r²SCAN predicts that Mn2Al (I4/mmm, No. 139) has an average volume per atom of 14 Å³/atom.
MS2 gives IrPt5Zn3Al3 (P3m1) an average volume per atom of 14 Å³/atom.
HSE06 predicts that BaMg2Ag3 (P4/mmm, No. 123) has an average volume per atom of 23 Å³/atom.
r²SCAN gives SrCaMg4Al4N8 (P1, No. 1) (+2.25% biaxial strain in the (001) plane) an average volume per atom of 13 Å³/atom.
rev-vdW-DF2 predicts that HfZr2TiN4 (Pmm2) has an average volume per atom of 11 Å³/atom.
Experiment gives PbS (Fm-3m) at ambient pressure a volume of 25.98 Å³/atom (200 K, diffraction). PBEsol+D3 predicts that PbS (Pm-3m) (at 6 GPa) has an average volume per atom of 21 Å³/atom.
r²SCAN gives NiGa7Al24N32 (Cm) an average volume per atom of 11 Å³/atom.
PET-OMat-S (machine-learned potential) predicts that Ta4RuCo4Ni (P4/mmm, No. 123) has an average volume per atom of 14 Å³/atom.
In the lab, SrO (Fm-3m) shows a volume of 17.18 Å³/atom (diffraction). rigid-ion Morse (force field) predicts that strontium oxide (P6_3/mmc, No. 194) (started as P63/mmc) has an average volume per atom of 21 Å³/atom.
r2SCAN+U predicts that CaFeSn(PO4)3 (R3c, No. 161) has an average volume per atom of 13 Å³/atom.
SevenNet-0 (machine-learned potential) gives ScSnTe (P4/nmm, No. 129) (-0.5% biaxial strain in the (001) plane) an average volume per atom of 25 Å³/atom.
r2SCAN+rVV10 gives Cs3UNp2S6 (C2/m) an average volume per atom of 30 Å³/atom.
MACE-MPA-0 (machine-learned potential) predicts that TaFeIrZn (F-43m, No. 216) has an average volume per atom of 14 Å³/atom.
r²SCAN predicts that LiBAs (P-3m1) has an average volume per atom of 14 Å³/atom.
r²SCAN predicts that La4RhAu3 (Pmm2, No. 25) has an average volume per atom of 27 Å³/atom.
Experimentally, ZrTe (P-6m2) has a volume of 23.68 Å³/atom (diffraction). r²SCAN predicts that WC-type zirconium monotelluride has an average volume per atom of 24 Å³/atom.
r2SCAN+rVV10 gives La6Al2ON (Fm-3m, No. 225) an average volume per atom of 26 Å³/atom.
TM gives Ti6InGaSe (F-43m, No. 216) an average volume per atom of 18 Å³/atom.
PBEsol predicts that La2Ni4CuSi3 (P-4m2, No. 115) has an average volume per atom of 16 Å³/atom.
GFN1-xTB (tight binding) predicts that Bi3SbSe2Te4 (R3m) (+0.75% uniaxial strain along [1-100]) has an average volume per atom of 29 Å³/atom.
r²SCAN predicts that CoNiIr2 (Cm, No. 8) has an average volume per atom of 13 Å³/atom.
r²SCAN predicts that Mn2ZnGa (P4/mmm) has an average volume per atom of 14 Å³/atom.
r²SCAN gives ErCrB4 (Pbam, No. 55) an average volume per atom of 10 Å³/atom.
r²SCAN gives In2Ga3P4Sb (R3m) (+0.8% biaxial strain in the (0001) plane) an average volume per atom of 24 Å³/atom.